Crystal, Space group, Case, Functional, Result, experiment
H₆NiSr₂, I4/mmm, -, r²SCAN, formation energy per atom -0.52 eV per atom, -
AlCGd₃, Pm3̄m, +0.5% (001) biaxial strain, revPBE, total magnetic moment per atom 4.27 μB/atom, -
In₄K, I4/mmm, -, r²SCAN, mean atomic volume 30.0 Å³ per atom, -
Co₂RuTa, P4/mmm, -, PET-OMAD-S (machine-learned potential), polycrystalline shear modulus in the Voigt-Reuss-Hill approximation 133.1 GPa; E_Hill 339.7 GPa; elastic constant C11 372.3 GPa; elastic constant C12 233.2 GPa; elastic constant C13 172.9 GPa; elastic constant C33 376.9 GPa, -
Ag₂BaS₂, P3̄m1, -, HSE06, calculated band gap 2.00 eV, -
NbOs2, Cmcm, -, r²SCAN, ρ_calc 17.05 g/cm^3; formation energy ΔE_cp relative to the most competing phases 195 meV/atom; cohesive energy 7.55 eV per atom; DOS(E_F) 1.07 per eV per atom, -
AgAl₂Cu, Fm3̄m, -, PET-OMat-S (machine-learned potential), lowest ω_opt(Γ) (< 0 if imaginary) 85.79 cm^-1, -
In₄MoS₄Ta, P6̄m2, -, rev-vdW-DF2, ρ_calc 6.56 g/cm^3; formation energy ΔE_cp relative to the most competing phases 41 meV/atom; DOS(E_F) 0.47 per eV per atom, -
AlO₆TeY, P312, -, r²SCAN, mean atomic volume 11.9 Å³ per atom, -
BiCl₄Ga, Cm, -, r²SCAN, ν_NQR of the highest-frequency ²⁰⁹Bi line 184.2 MHz, -
ordered Sn₀.₅Ge₀.₅O₂, Cmmm, "neutral tin-on-germanium antisite defect (Sn_{Ge}), 24-atom simulation cell", B3LYP, calculated largest E_g near the Fermi energy 3.528 eV; calculated electronic gap between occupied and empty levels 3.528 eV, -
C₃CoN₃Sr₃, P6₃/m, temperature: 300, "Boltzmann equation in PET-OMat, on a structure that the potential relaxed and DFT didn't", "mean lattice thermal conductivity κ_L at 300 K (BTE, machine learning potential) 1.26 W/mK; phonon thermal conductivity in the direction of highest conductivity at 300 K from Boltzmann transport calculations with an ML potential 1.69 W/mK; κ_L along the lowest-κ direction at 300 K (MLIP, BTE) 1.04 W/mK; MLIP-based Boltzmann-transport lattice thermal conductivity anisotropy (highest/lowest direction) at 300 K 1.63; directionally averaged lattice thermal conductivity κ_L of the isotopically pure crystal at 300 K from the phonon BTE with an ML potential 1.26 W/mK; average phonon linewidth-to-frequency ratio at 300 K from the Boltzmann transport equation with a machine-learned interatomic potential 6.6 %", -
KCu4Se4, P-3m1, -, r²SCAN, formation energy per atom -0.41 eV per atom, -
Cl₆Cs₂Sn, P3̄m1, -, PBE, mean atomic volume 34.6 Å³ per atom, Cl6Cs2Sn (Fm-3m): volume 30.78 Å³/atom (diffraction)
La6B2C3Br3, P2/m, -, r²SCAN, "signed spin polarisation of the current (majority +, minority −) 0.0 %; minimum plasma frequency over all directions 0.66 eV; ω_p (maximum over directions) 3.15 eV; ρλ 43.2 10⁻¹⁶ Ω m²; ρλ along the best axis 22.7 10⁻¹⁶ Ω m²; resistivity × electron MFP, worst axis 288.8 10⁻¹⁶ Ω m²", -
Li2Ca(O2)2, Pnnm, -, r²SCAN, static dielectric constant κ 8.5, -